When Y2ScIn9 (#123) is calculated with r²SCAN, the energy above hull is 2 meV/atom, the cohesive energy is 3.30 eV/atom, the states at Fermi level is 0.47 per eV per atom, the unenhanced Sommerfeld coefficient is 13.2 mJ/(mol K²) and the density is 7.26 g/cm³.
When TiFe3 (Fm-3m) is calculated with r²SCAN, the energy above hull is 47 meV/atom, the cohesive energy is 4.79 eV/atom, the states at Fermi level is 0.66 per eV per atom, the unenhanced Sommerfeld coefficient is 6.16 mJ/(mol K²) and the density is 7.19 g/cm³.
When La2Au6In (P-3m1) is calculated with r²SCAN, the energy above hull is 42 meV/atom, the cohesive energy is 4.12 eV/atom, the states at Fermi level is 0.46 per eV per atom, the unenhanced Sommerfeld coefficient is 9.81 mJ/(mol K²), the density is 12.82 g/cm³ and the formation energy with spin-orbit coupling is -0.702 eV/atom.
We ran r²SCAN on Ti3Mo2 (#139) and found that its energy above hull is 77 meV/atom, its cohesive energy is 5.09 eV/atom, its states at Fermi level is 1.42 per eV per atom, its unenhanced Sommerfeld coefficient is 16.70 mJ/(mol K²) and its density is 6.87 g/cm³. In the lab, Ti0.6Mo0.4 (alloy, Im-3m) shows a Sommerfeld coefficient of 6.1 mJ/(mol K²) (quenched, nominal composition, low-temperature specific heat).
We ran r²SCAN on Pd12GeBi3 (#123) and found that its energy above hull is 48 meV/atom, its cohesive energy is 3.99 eV/atom, its states at Fermi level is 0.69 per eV per atom, its unenhanced Sommerfeld coefficient is 26.1 mJ/(mol K²), its density is 12.32 g/cm³ and its formation energy with spin-orbit coupling is -0.203 eV/atom.
We ran a learned potential, quasi-harmonic to first order, at constant pressure, without any electrons' part, on a structure that the potential relaxed and DFT didn't on Sc6Fe16Ga7 (#225) and found that its heat capacity at constant pressure at 300 K by a learned potential is 684 J/(mol K).
When Ba3BiN (P63/mmc) is calculated with r2SCAN+rVV10, the isochoric heat capacity (50 K) is 70.0 J/(mol K), the isochoric heat capacity (100 K) is 97.0 J/(mol K), the isochoric heat capacity (200 K) is 114.0 J/(mol K), the isochoric heat capacity (298 K) is 119.5 J/(mol K), the isochoric heat capacity (600 K) is 123.5 J/(mol K) and the isochoric heat capacity (1000 K) is 124.0 J/(mol K).
When tetragonal calcium tungsten oxide (CaWO4) is calculated with r²SCAN, the lowest optical phonon at the zone centre (negative if imaginary) is 83.26 cm⁻¹, the mean linear thermal expansion coefficient at 300 K is 10.57 10⁻⁶/K, the mean Grüneisen parameter at 300 K is 1.129, the heat capacity at constant pressure at 300 K is 113.58 J/(mol K) and the entropy at 298.15 K is 124.80 J/(mol K). Experimentally, it has a linear thermal expansion coefficient of 14.1 10⁻⁶/K (scheelite, polycrystal, 298 to 1123 K, dilatometry), a Grüneisen parameter of 1.177 (tetragonal, 293 K, Hill average of single-crystal elastic constants), a heat capacity of 114.1 J/(mol K) (single crystal, 298.15 K, adiabatic calorimetry) and a standard entropy of 126.4 J/(mol K) (scheelite, 298.15 K).